Simulation summary

## Mg5Se4S (space group Cmc21), ion: Mn2+
a hybrid's calculation of manganese's light (HSE06 ΔSCF on r2SCAN+U's structure, scaled to measurement) results
Mn²⁺ photoluminescence (PL) energy: 2.24 eV

## sodium magnesium aluminum fluoride Na2MgAlF7 (space group Imma)
a hybrid's calculation of manganese's light (HSE06 ΔSCF on r2SCAN+U's structure, scaled to measurement) results
Mn²⁺ photoluminescence (PL) energy: 2.073 eV